Within r²SCAN, Mg3ReH7 [P6_3/mmc] is found to have a formation energy of -0.3 eV/atom.

GdAgGe [P-62m] was studied in PBE0, where its lattice constant a equals 7.208 Å and its lattice constant c equals 4.254 Å. When it is measured, a = 7.17, c = 4.241 Å (hexagonal ZrNiAl-type, single crystal, 300 K, powder XRD).

Within r²SCAN, Y3Ni3In [Cmcm] is found to have a formation energy of -0.4 eV/atom.

Within r2SCAN with spin–orbit coupling, electrons in the conduction band of Hf2TiO6 [P4_2/mnm] is found to have a highest power factor over relaxation time (300 K) of 34 ×10¹⁰ W/(m K² s), a highest power factor over relaxation time (600 K) of 34 ×10¹⁰ W/(m K² s) and a highest power factor over relaxation time (900 K) of 29 ×10¹⁰ W/(m K² s).

The (100) surface plane of GdNi4P2 [P4_2/mnm] (terminated by a half layer of Gd over Ni) was studied in r²SCAN, where its work function equals 2.8 eV.

Within GGA-PBEsol, NaGaI4 [I-4] is found to have a bulk modulus of 5 GPa.

Within PET-OMat-S (machine-learned potential), In2CS [P-4m2] is found to have a bulk modulus of 73 GPa.

Within r2SCAN with HSE06 band edges, phosphorus-site oxygen (OP) in Ca3Si8P14 [P2_1/c] (reduced coordinates (0.41, 0.1, 0.29), position 4e) is found to have a zero phonon line (electron capture at charge +1) of 0.92 eV and a classical barrier to nonradiative capture (electron capture at charge +1) of 0.01 eV.

Fe3Ni13 [Amm2] was studied in r²SCAN, where its electrons per atom (filled shells, Fe 3d) equals 6.6, its band centre from the Fermi level (filled shells, Fe 3d) equals -3.34 eV, its electrons per atom (filled shells, Ni 3d) equals 8.8 and its band centre from the Fermi level (filled shells, Ni 3d) equals -2.37 eV.

Y3RhIr2Zn2In [Amm2] was studied in r²SCAN, where its electrons per atom (filled shells, Y 4d) equals 2.1, its band centre from the Fermi level (filled shells, Y 4d) equals -2.71 eV, its electrons per atom (filled shells, Rh 4d) equals 8.7, its band centre from the Fermi level (filled shells, Rh 4d) equals -2.28 eV, its electrons per atom (filled shells, Ir 5d) equals 8.3 and its band centre from the Fermi level (filled shells, Ir 5d) equals -2.44 eV.

SrY2TiN4 [Cmcm] was studied in r2SCAN shifted to the HSE06 gap, where its refractive index at 589 nm (along a) equals 2.70, its refractive index at 589 nm (along b) equals 2.70 and its refractive index at 589 nm (along c) equals 2.77.

Within r2SCAN+rVV10, BiUTe [P4/nmm] is found to have a permittivity at 633 nm (ε1) of 5.5 and a permittivity at 633 nm (ε2) of 5.3.

Within r2SCAN shifted to the HSE06 gap, Sr2MnTe2F2 [P-4m2] is found to have an onset of direct absorption at 1 per μm of 2.97 eV, a theoretical onset above band gap of 0.37 eV, an onset of direct absorption at 10 per μm of 3.36 eV, a direct absorption at 589 nm of 0.00 per μm and an efficiency of an ideal solar cell 0.5 μm thick by direct absorption of 4.2 %.

Sr3Ga3TaSi2O14 [P321] was studied in HSE06 (remark: of the electrons alone, at long wavelengths), where its refractive index equals 1.76 and its birefringence equals 0.0491.

Within r2SCAN+rVV10, AgInSnSe4 [Imma] is found to have a mean on site force constant (Ag) of 56 N/m, a mean on site force constant (In) of 105 N/m, a mean on site force constant (Sn) of 130 N/m and a mean on site force constant (Se) of 112 N/m.

Within r2SCAN+U, CuFe(PO4)2 [P2_1/m] is found to have an energy above hull of 90 meV/atom and a density of 3.56 g/cm³.